formula  symmetry  case  method  remark  result  experimental value
Cmcm Nb2B3(010) on Fm-3m CrN(100)  -  -  r²SCAN+rVV10  this method failed a lab check: work of separation  W_sep 4.03 J/m2  -
paracelsian-type SrGa2Si2O8  -  N_O defect, site 4e at 0.27 0.64 0.01  r²SCAN with HSE06 band edges  -  zero-phonon transition energy for hole capture by the q = -1 defect 3.09 eV; relaxation energy E_rel (hole capture, initial charge -1) 1.48 eV; average vibrational quantum for hole capture by a center of charge -1 62 meV; classical barrier for nonradiative hole capture in charge state -1 0.44 eV; E_em (radiative h⁺ capture, initial charge -1) 1.62 eV; emission FWHM at 300 K for hole capture in charge state -1 0.78 eV  -
WPt2Cu  Pmmm  -  HSE06  -  mean atomic volume 14 Å³ per atom  -
Zr6BSi2  P-62m, no. 189  on the lattice of Ti6BSi2  r2SCAN  -  average nearest-neighbor distance ⟨d_NN⟩ 2.500 Å; mean first-shell distance ⟨R⟩ for the Zr site 2.723 Å  -
CuAu2F8  P21/c  (010) surface, ending in F over Au, from the bulk band edges  r2SCAN  -  E_vac − E_CBM 8.2 eV  -
CoAl2O4 (cobalt aluminum oxide)  Fd-3m, no. 227  -  HSE06  -  calculated smallest valence-to-conduction band separation at the same k-point 5.19 eV  CoAl2O4 (Fd-3m): band gap 3.9 eV (powder, nanostructure, diffuse reflectance)
MgCd3S3Se  P3m1  -  PBEsol  -  mean atomic volume 25 Å³ per atom  -
MgGeF6 (magnesium hexafluorogermanate)  R-3, no. 148  -  r2SCAN  -  electron polaron coupling constant α 3.45; stabilisation energy of the electron polaron 231 meV; electron polaron effective mass 1.4 m₀; average LO phonon energy 64 meV  -
C16H12O  P-1, no. 2  -  r²SCAN+rVV10  -  electron effective mass m_n* (density of states) 3.1 m₀; conduction band effective density of states N_c at 300 K 1.4e+20 cm⁻³; energy separation to the next conduction band 0.20 eV; m_h* 4.4 m₀; effective hole mass for density of states calculations 3.5 m₀; effective valence band density of states (300 K) 1.7e+20 cm⁻³  -
RbMn(PO4)2  P-1, no. 2  -  r²SCAN+U  -  effective hole mass 10° away from the [01−1] direction 1.8 m₀; effective hole mass 20° away from the [111] direction 4.8 m₀; effective hole mass 22° away from the [1−10] direction 7.4 m₀  -
CaCuW2O8  P-1, no. 2  -  HSE06  -  calculated smallest valence-to-conduction band separation at the same k-point 3.74 eV; calculated band-gap energy (incl. SOC) 3.60 eV  -
Ti3SnO8  Immm  -  a calculation of effective masses (r²SCAN on HSE06's structure, without spin-orbit coupling)  -  electron density-of-states effective mass 1.42 m₀; hole DOS mass 2.01 m₀; avg. m_h* 1.94 m₀; minimum energy separation to the next conduction band for states near the CBM 0.14 eV; electron effective mass in the lightest direction 0.73 m₀; maximum directional electron effective mass 5.73 m₀  -
Cu2CaSnSe3S  Cm, no. 8  -  PBEsol  -  mean atomic volume 24 Å³ per atom  -
La3SbTe2  Immm, no. 71  -  r²SCAN+rVV10  -  mean atomic volume 34 Å³ per atom  -
La2Ir3CuGa4  P-4m2, no. 115  iridium-193 Mössbauer spectra  r2SCAN  -  average isomer shift relative to Ir metal 0.92 mm/s  -
La5YAl6  Immm, no. 71  -  r2SCAN  -  aluminum 3p occupation number per atom 1.9; DOS-weighted average of E − E_F over occupied Al 3p states -1.63 eV  -
AgCuS (silver copper sulfide)  Pnma, no. 62  (001) slab, Cu termination above Ag, from the bulk band edges  HSE06  -  E_vac − E_CBM 4.1 eV  -
Ni(111)–1L-MoSSe (Se side down) interface  -  -  r²SCAN+rVV10  -  ideal work of separation (unrelaxed) 1.18 J/m2; interlayer distance 2.28 Å; contact work function 4.99 eV; sheet-induced vacuum level shift 0.254 eV  -
CaAuGa2Al  Imm2, no. 44  -  r2SCAN  -  Ca 3d projected DOS at the Fermi level (states/eV per Ca atom) 0.25; Au 5d projected DOS at the Fermi level (states/eV per Au atom) 0.080; Ga 4s projected DOS at the Fermi level (states/eV per Ga atom) 0.032; Ga 4p projected DOS at the Fermi level (states/eV per Ga atom) 0.35; Al 3p projected DOS at the Fermi level (states/eV per Al atom) 0.28  -
TbNiB4  I4/mmm, no. 139  -  r2SCAN  metallic, and in good metals electrons carry most of the heat  ratio of bulk modulus to shear modulus 1.31; longitudinal wave velocity 7.45 km/s; S-wave velocity V_S 4.58 km/s; average sound velocity 5.05 km/s; T_D 698 K; lower limit of lattice thermal conductivity 2.0 W/(m·K)  -
Sc2CSb  P63/mmc  -  r2SCAN  -  formation energy -0.9 eV per atom  -
MoO2F2 (molybdenum difluoride dioxide)  Cmcm, no. 63  -  r²SCAN+rVV10  -  ratio of bulk modulus to shear modulus 1.30; longitudinal wave velocity 4.34 km/s; S-wave velocity V_S 2.67 km/s; average sound velocity 2.95 km/s; T_D 377 K; lower limit of lattice thermal conductivity 0.99 W/(m·K)  -
CsTaN2  I-42d, no. 122  -  r2SCAN  -  softest optical mode frequency at q = 0 (negative if unstable) 14.09 1/cm  -
m-hafnia  -  (W_Hf–V_O) defect complex  PBE0  -  transition level ε(+4/+3) measured from the VBM 2.60 eV; transition level ε(+3/+2) measured from the VBM 3.52 eV; transition level ε(+2/+1) measured from the VBM 3.63 eV; transition level ε(+1/0) measured from the VBM 4.12 eV; transition level ε(0/−1) measured from the VBM 5.05 eV; transition level ε(−1/−2) measured from the VBM 5.25 eV  -